Formula & Symmetry & Case & experimental value & Theory & Remark & Result \\
\hline
In4Al3As2Bi5 & R3m & - & - & PET-OMat-S (machine-learned potential) & - & elastic constant C44 16.05 GPa; Poisson's ratio (Hill average) 0.296; longitudinal speed of sound in a polycrystal 3.157 km/s; transverse speed of sound in a polycrystal 1.698 km/s; elastic Debye temperature 173.9 K \\
Sn3Ag2Sr & P6/mmm & - & - & PET-OMat-S (machine-learned potential) & - & elastic constant C44 9.23 GPa; Poisson's ratio (Hill average) 0.359; longitudinal speed of sound in a polycrystal 3.147 km/s; transverse speed of sound in a polycrystal 1.475 km/s; elastic Debye temperature 164.4 K \\
Ta3Pd2 & I4/mmm & - & - & PET-MAD-S 1.6 (machine-learned potential) & - & elastic constant C44 94.21 GPa; Poisson's ratio (Hill average) 0.376 \\
Al2NiFe & P4/mmm & - & - & EAM (force field) & - & elastic constant C44 65.63 GPa; Poisson's ratio (Hill average) 0.329; longitudinal speed of sound in a polycrystal 5.081 km/s; transverse speed of sound in a polycrystal 2.563 km/s; elastic Debye temperature 360.8 K \\
fcc copper & - & - & C44 75 GPa (from elastic measurements), Poisson's ratio 0.34 (fcc, 293 K), longitudinal speed of sound 4.76 km/s (polycrystal, 295 K), transverse speed of sound 2.33 km/s (293 K, ultrasonic), Debye temperature 315 K (fcc, 298 K) & DFT (PBEsol) & - & elastic constant C44 91.71 GPa; Poisson's ratio (Hill average) 0.341; longitudinal speed of sound in a polycrystal 5.111 km/s; transverse speed of sound in a polycrystal 2.511 km/s; elastic Debye temperature 373.4 K \\
scandium monosulphide (ScS) & P63/mmc & - & - & PET-OMat-S (machine-learned potential) & - & elastic constant C44 72.90 GPa; Poisson's ratio (Hill average) 0.275; longitudinal speed of sound in a polycrystal 6.643 km/s; transverse speed of sound in a polycrystal 3.698 km/s; elastic Debye temperature 466.1 K \\
Mn2TbB2 & I4/mmm & - & - & MACE-MPA-0 (machine-learned potential) & not the ground state & elastic constant C44 93.68 GPa; Poisson's ratio (Hill average) 0.227 \\
Mo8W & I4/mmm & - & - & PET-OMat-S (machine-learned potential) & - & elastic constant C44 98.84 GPa; Poisson's ratio (Hill average) 0.302; longitudinal speed of sound in a polycrystal 6.045 km/s; transverse speed of sound in a polycrystal 3.217 km/s; elastic Debye temperature 426.2 K \\
RaLi2SiSe4 & I-42m & - & - & PET-MAD-S 1.6 (machine-learned potential) & - & elastic constant C44 16.66 GPa; Poisson's ratio (Hill average) 0.326; longitudinal speed of sound in a polycrystal 3.726 km/s; transverse speed of sound in a polycrystal 1.893 km/s; elastic Debye temperature 211.2 K \\
PbSi8C & R3m & - & - & PET-OMat-S (machine-learned potential) & - & elastic constant C44 30.12 GPa; Poisson's ratio (Hill average) 0.332; longitudinal speed of sound in a polycrystal 5.564 km/s; transverse speed of sound in a polycrystal 2.791 km/s; elastic Debye temperature 343.9 K \\
NiAs-type AlAs & P63/mmc & - & AlAs (F-43m): Poisson's ratio 0.27, longitudinal speed of sound 5.7 km/s (approximate, derived from GaAs/AlAs superlattice line frequencies with elastic model, along growth axis, Raman folded acoustic phonons); AlAs (sphalerite, F-43m): Debye temperature 417 K & PET-MAD-S 1.6 (machine-learned potential) & - & elastic constant C44 15.61 GPa; Poisson's ratio (Hill average) 0.356; longitudinal speed of sound in a polycrystal 5.251 km/s; transverse speed of sound in a polycrystal 2.485 km/s; elastic Debye temperature 316.4 K \\
NbTaSc2N4 & R3m & (1+1) SL & - & PET-MAD-S 1.6 (machine-learned potential) & - & elastic constant C44 166.5 GPa; Poisson's ratio (Hill average) 0.207; longitudinal speed of sound in a polycrystal 7.937 km/s; transverse speed of sound in a polycrystal 4.824 km/s; elastic Debye temperature 714.9 K \\
LiNa3Se2 & P-4m2 & - & - & MACE-MPA-0 (machine-learned potential) & - & elastic constant C44 12.76 GPa; Poisson's ratio (Hill average) 0.269; longitudinal speed of sound in a polycrystal 4.238 km/s; transverse speed of sound in a polycrystal 2.383 km/s; elastic Debye temperature 270.1 K \\
VHf2C & P63/mmc & - & - & PET-OMat-S (machine-learned potential) & - & elastic constant C44 52.47 GPa; Poisson's ratio (Hill average) 0.265; longitudinal speed of sound in a polycrystal 4.280 km/s; transverse speed of sound in a polycrystal 2.420 km/s; elastic Debye temperature 318.4 K \\
Y3Co7Pd2 & R-3m & - & - & SevenNet-0 (machine-learned potential) & - & elastic constant C44 32.55 GPa; Poisson's ratio (Hill average) 0.354; longitudinal speed of sound in a polycrystal 4.509 km/s; transverse speed of sound in a polycrystal 2.143 km/s; elastic Debye temperature 291.0 K \\
Cd3ZnSe2Te2 & P3m1 & - & - & vdW-DF2 & - & elastic constant C44 10.83 GPa; Poisson's ratio (Hill average) 0.335; longitudinal speed of sound in a polycrystal 3.205 km/s; transverse speed of sound in a polycrystal 1.598 km/s; elastic Debye temperature 164.6 K \\
Nb4Ta3 & I4/mmm & - & - & MACE-MPA-0 (machine-learned potential) & - & elastic constant C44 4.48 GPa; Poisson's ratio (Hill average) 0.459; longitudinal speed of sound in a polycrystal 4.010 km/s; transverse speed of sound in a polycrystal 1.099 km/s; elastic Debye temperature 141.7 K \\
LiNbRhGa & F-43m & - & - & DFT (PBEsol) & - & elastic constant C44 121.6 GPa; Poisson's ratio (Hill average) 0.289; longitudinal speed of sound in a polycrystal 5.852 km/s; transverse speed of sound in a polycrystal 3.188 km/s; elastic Debye temperature 439.8 K \\
Cu2InAlTe4 & I-4 & - & - & PET-MAD-S 1.6+D3(BJ) (machine-learned potential) & - & elastic constant C44 29.99 GPa; Poisson's ratio (Hill average) 0.327; longitudinal speed of sound in a polycrystal 3.724 km/s; transverse speed of sound in a polycrystal 1.887 km/s; elastic Debye temperature 206.7 K \\
YHfN2 & R-3m & - & - & PET-OMAD-S (machine-learned potential) & - & elastic constant C44 171.0 GPa; Poisson's ratio (Hill average) 0.202; longitudinal speed of sound in a polycrystal 6.413 km/s; transverse speed of sound in a polycrystal 3.918 km/s; elastic Debye temperature 554.0 K \\
Ir2ZnS4 & Fd-3m & - & - & DFT (PBEsol) & - & elastic constant C44 53.12 GPa; Poisson's ratio (Hill average) 0.315; longitudinal speed of sound in a polycrystal 4.907 km/s; transverse speed of sound in a polycrystal 2.551 km/s; elastic Debye temperature 327.1 K \\
NiInCo4 & P-6m2 & - & - & PET-OMat-S (machine-learned potential) & - & elastic constant C44 60.99 GPa; Poisson's ratio (Hill average) 0.325; longitudinal speed of sound in a polycrystal 5.007 km/s; transverse speed of sound in a polycrystal 2.551 km/s; elastic Debye temperature 364.0 K \\
PbCs2H4 & I4/mmm & - & - & PET-MAD-S 1.6+D3(BJ) (machine-learned potential) & - & elastic constant C44 8.93 GPa; Poisson's ratio (Hill average) 0.186; longitudinal speed of sound in a polycrystal 2.635 km/s; transverse speed of sound in a polycrystal 1.637 km/s; elastic Debye temperature 189.6 K \\
VBaF6 & R-3m & - & - & SevenNet-0 (machine-learned potential) & - & elastic constant C44 9.61 GPa; Poisson's ratio (Hill average) 0.398; longitudinal speed of sound in a polycrystal 3.928 km/s; transverse speed of sound in a polycrystal 1.620 km/s; elastic Debye temperature 221.9 K \\
Nb4CN & P-3m1 & - & - & SevenNet-l3i5 (machine-learned potential) & - & elastic constant C44 72.54 GPa; Poisson's ratio (Hill average) 0.334; longitudinal speed of sound in a polycrystal 6.508 km/s; transverse speed of sound in a polycrystal 3.246 km/s; elastic Debye temperature 448.0 K \\
CoRhP & P4/nmm & - & - & PET-OMat-S (machine-learned potential) & - & elastic constant C44 76.94 GPa; Poisson's ratio (Hill average) 0.318; longitudinal speed of sound in a polycrystal 6.260 km/s; transverse speed of sound in a polycrystal 3.232 km/s; elastic Debye temperature 470.0 K \\
Pd2ScSb & I4/mmm & - & - & PET-MAD-S 1.6 (machine-learned potential) & - & elastic constant C44 45.17 GPa; Poisson's ratio (Hill average) 0.380; longitudinal speed of sound in a polycrystal 4.135 km/s; transverse speed of sound in a polycrystal 1.822 km/s; elastic Debye temperature 234.9 K \\
AgAl7 & P4/mmm & - & - & EAM (force field) & - & elastic constant C44 30.60 GPa; Poisson's ratio (Hill average) 0.362; longitudinal speed of sound in a polycrystal 5.735 km/s; transverse speed of sound in a polycrystal 2.668 km/s; elastic Debye temperature 350.3 K \\
W2Fe3P & P63/mmc & - & - & PET-OMat-S (machine-learned potential) & - & elastic constant C44 104.2 GPa; Poisson's ratio (Hill average) 0.308; longitudinal speed of sound in a polycrystal 5.447 km/s; transverse speed of sound in a polycrystal 2.867 km/s; elastic Debye temperature 416.7 K \\
SnHgSr2 & P4/mmm & - & - & PET-MAD-S 1.6 (machine-learned potential) & - & elastic constant C44 32.76 GPa; Poisson's ratio (Hill average) 0.155; longitudinal speed of sound in a polycrystal 3.700 km/s; transverse speed of sound in a polycrystal 2.363 km/s; elastic Debye temperature 243.9 K \\
ScYCSe & P-6m2 & - & - & PET-OMAD-S (machine-learned potential) & - & elastic constant C44 83.39 GPa; Poisson's ratio (Hill average) 0.210; longitudinal speed of sound in a polycrystal 6.264 km/s; transverse speed of sound in a polycrystal 3.796 km/s; elastic Debye temperature 479.0 K \\
Ca2Ga2Se5 & P-3m1 & - & - & PET-MAD-S 1.6+D3(BJ) (machine-learned potential) & - & elastic constant C44 14.61 GPa; Poisson's ratio (Hill average) 0.277 \\